First-principles data

compound	symmetry	case	method	T_N (fit to magnetic configurations) [K]	experimental value
CoKCl₃	R-3c	-	r2SCAN+U fit to orders, Monte Carlo	178	-
TcMnO₃	Pnma	-	r2SCAN+U fit to orders, Monte Carlo	321	-
La2NiO4	Cmce	-	r2SCAN+U fit to orders, Monte Carlo	173	Néel temperature 320 K (roughly, in a field of 1 T, by SQUID magnetometry, on a single crystal)
Mn₃KO₆	Cm	transition: Néel	r2SCAN+U fit to orders, Monte Carlo	44	-
PdMnF₄	Pmn2₁	-	r2SCAN+U fit to orders, Monte Carlo	206	-
Mn₂Na₂OSe₂	I4/mmm	transition: Néel	r2SCAN+rVV10 fit to orders, Monte Carlo	180	-
Mn₂F₅	C2/m	transition: Néel	PBE+U fit to orders, Monte Carlo	164	Mn2F5 (phase not stated): Néel temperature 54 K (magnetic measurements)
SrMnGe	P4/nmm	transition: Néel	r2SCAN fit to orders, Monte Carlo	203	-
Mo₂RbF₇	Fm-3m	transition: Néel	r2SCAN+U fit to orders, Monte Carlo	254	-
Mn₂KO₄	P2₁/m	transition: Néel	r2SCAN+U fit to orders, Monte Carlo	59	-
Mn₂RbCl₅	P6/mmm	-	r2SCAN+U fit to orders, Monte Carlo	103	-